| crystal | symmetry | theory | estimated Ce³⁺ Stokes shift [eV] | est. emission FWHM per band (Ce³⁺ doublet, 300 K) [meV] |
|---|---|---|---|---|
| RbYSiS4 | P21, #4 | an estimate of Ce³⁺'s light (PBEsol ΔSCF and a learned potential's force constants) | 0.29 | 212 |
| LaSI | Pbca | an estimate of Ce³⁺'s light (PBEsol ΔSCF and a learned potential's force constants) | 0.21 | 177 |